* TlAgV2O6 (C2/c), electrons: HSE06+SOC (remark: The electrons are so heavy that they may hop rather than move in bands, which the calculation assumes) thermoelectric power (TEP) at 900 K with doping of 1e+18 per cubic centimetre -857 uV/K, thermoelectric power (TEP) at 900 K with doping of 1e+19 per cubic centimetre -659 uV/K, thermoelectric power (TEP) at 900 K with doping of 1e+20 per cubic centimetre -460 uV/K, thermoelectric power (TEP) at 900 K with doping of 1e+21 per cubic centimetre -262 uV/K
* Ba4SiP4 (P4_2/nmc): r2SCAN+rVV10 elastic stiffness constant C11 67.2 GPa, elastic stiffness constant C12 40.7 GPa, elastic stiffness constant C13 24.3 GPa, elastic stiffness constant C33 83.9 GPa, elastic stiffness constant C44 17.8 GPa, elastic stiffness constant C66 34.9 GPa
* cerium iridium germanide (CeIrGe) (Pnma): DFT (r2SCAN) DOS at the Fermi level (SOC included) 1.21 per eV per atom
* titanium molybdenum boride (Ti2MoB2) (P4/mbm): DFT (r2SCAN) real part of the dielectric function at 633 nm 3.0, ε_2 at 633 nm 18
* Li-Co-Al compound LiCoAl2 (P4/mmm): DFT (r2SCAN) density 3.82 g/cm³, atomisation energy per atom 3.70 eV/atom, DOS at E_F 0.27 per eV per atom
* Ca-Sc-Ni-Ga compound CaScNi2Ga2 (P-3m1): DFT (r2SCAN) density 5.303 g/cm³, average distance from each atom to its closest neighbor 2.610 Å, lattice parameter along the a axis 4.203 Å, cell length c 6.996 Å, ⟨d_NN⟩ (Ni site, 7-fold coordination) 2.611 Å
* ZrMo2(111)/Sr3P2O8(0001) interface: r2SCAN+rVV10 (remark: this method failed a lab check: work of separation) work of separation (WoS) 1.47 J/m2
* Ti-Nb-Sn compound TiNbSn (Cmcm): DFT (r2SCAN) modulus of elasticity in shear 62.0 GPa, Young's modulus E 161 GPa, Poisson's ratio 0.30, density 7.69 g/cm³, incompressibility K 134 GPa, universal anisotropy index A^U 0.39
* rubidium uranium plutonium selenide (Rb2UPuSe6) (Fm-3m): r2SCAN+rVV10 unscreened free-carrier plasma energy ħω_p 0.59 eV, lowest bulk plasmon energy 11.59 eV, fraction of incident sunlight absorbed by an opaque specimen 73 %, VLT (10 nm film) 64 %, average imaginary part of the interband relative permittivity (800–2500 nm) 7.0
* Cu3(OH)2F4 (P21/c): r2SCAN and HSE06 wavenumber ν̃ of the most intense IR line 3337 cm-1, infrared intensity I_IR of the strongest IR-active phonon 2256 km/mol, total infrared intensity 5160 km/mol, highest longitudinal-optic (LO) polar mode frequency 3397 cm-1
* zinc hafnium nitride (ZnHf3N2) (P6_3/mmc): DFT (r2SCAN) K_0 182 GPa
* Sr2Pd8P (Amm2): DFT (r2SCAN) average imaginary part of the interband relative permittivity (800–2500 nm) 36
* palladium tin germanide (Pd2SnGe) (P2_1/c): DFT (r2SCAN) formation energy per atom -0.46 eV/atom
* calcium silver mercury chloride (CaAgHgCl5) (C2/c): r2SCAN+rVV10 mean Bader charge on silver atoms 0.61 e, mean Bader charge on calcium atoms 1.60 e, mean Bader charge on mercury atoms 0.91 e, mean Bader charge on chlorine atoms -0.62 e
* Ca-Au compound Ca2Au (C2/m): DFT (r2SCAN) Ca 3d PDOS at E_F (states/eV/Ca atom) 0.56, Au 5d PDOS at E_F (states/eV/Au atom) 0.032
* TaNbVN3 (Amm2): hybrid DFT (HSE06) (remark: doubtful: it includes the strain energy of another functional's geometry) formation energy per atom -1.24 eV/atom
* Ti-Fe-Co compound TiFe2Co3 (Cmmm): r2SCAN+SOC anisotropy constant K 0.18 MJ/m³, E_MCA 0.016 meV per magnetic atom, μ₀H_a 0.26 T, hardness parameter κ 0.28, upper bound on (BH)_max 300 kJ/m³, net spin magnetization 1.70 T
* Bi3TaO7 (P-1), W on Ta's site, site 1b at 0 0 0.5: r2SCAN with HSE06 band edges (remark: further charges may be stable) unpaired electron count at charge +1 0.00, unpaired electron count at charge 0 1
* KNaSmTaO5 (P4/nmm): hybrid DFT (HSE06) (remark: 4f levels left out) calculated minimum direct band gap 5.08 eV
* aluminum nitride (AlN) (F-43m): DFT (r2SCAN) B/G 1.59, longitudinal wave speed c_L 10.9 km/s, shear wave velocity 6.36 km/s, Debye sound velocity v_D 7.06 km/s, Debye temperature 962 K, minimal lattice thermal conductivity (k_min) 2.8 W/m-K; vs experiment: AlN (P63mc): longitudinal speed of sound = 11350 m/s, or 11.35 km/s, mean speed of sound = 7.092 km/s (single crystal, average of measured single-crystal elastic constants), Debye temperature = 988 K (300 K); AlN (wurtzite, P63mc): transverse speed of sound = 6333 m/s
* BaPdF6 (R-3m): r2SCAN shifted to the HSE06 gap ordinary refractive index at 589 nm 1.72, refractive index at 589 nm for light polarized along c 1.78
* V2Si2O7 (P-1): hybrid DFT (HSE06) calculated minimum direct band gap 3.25 eV
* Ag2TeO3 (P21/c): r2SCAN with HSE06 band edges E_C − E_F at the n-type dopability limit 1.40 eV
* BaAgTeBr (P4/nmm): r2SCAN+rVV10 conduction-band effective mass parallel to the ab plane 0.25 mₑ, effective mass of electrons along the crystallographic c axis 0.80 mₑ
* barium gold zinc germanide (Ba2AuZn4Ge3) (P-4m2): DFT (r2SCAN) dip position in the reflection spectrum 720 nm, reflectance at the dip 44 %
* BaSm2Se4 (Pnma): r2SCAN+rVV10 shifted to the HSE06 gap (remark: 4f levels left out) calculated absorption threshold measured from the band-gap energy 0.67 eV, E_onset (direct absorption, α = 10/μm) 3.42 eV, α_direct at λ = 589 nm 0.00 per μm, photovoltaic efficiency limit of a 0.5 μm film from direct optical transitions 7.8 %
* TiNb4Te8 (P63/mmc): r2SCAN+rVV10 Ti 3d PDOS at E_F (states/eV/Ti atom) 0.65, Nb 4d PDOS at E_F (states/eV/Nb atom) 0.71, Te 5s PDOS at E_F (states/eV/Te atom) 0.008, Te 5p PDOS at E_F (states/eV/Te atom) 0.10
* Ti-Cr-Rh compound Ti3CrRh2 (Cmmm): DFT (r2SCAN) elastic stiffness constant C11 303 GPa, elastic stiffness constant C12 165 GPa, elastic stiffness constant C13 134 GPa, elastic stiffness constant C22 316 GPa, elastic stiffness constant C23 128 GPa, elastic stiffness constant C33 335 GPa
* LaBiSe3 (P21/m), at 600 K: r2SCAN+rVV10 phonon frequency below which 50% of the heat is carried for a grain size of 100 nm 38 cm-1, phonon frequency below which 90% of the heat is carried for a grain size of 100 nm 122 cm-1
* lithium barium telluride (Li2BaTe2) (I4/mmm), (103) surface: DFT (r2SCAN) surface energy 0.31 J/m2
* rhombohedral BiFeO3, -2% biaxial strain in the (10-10) plane: hybrid DFT (HSE06) calculated bandgap 3.44 eV
* Cs2TiBr5I (I4mm), -1% biaxial strain in the (110) plane: DFT (r2SCAN) (remark: without LO-TO splitting) top zone-centre optical mode 255 cm-1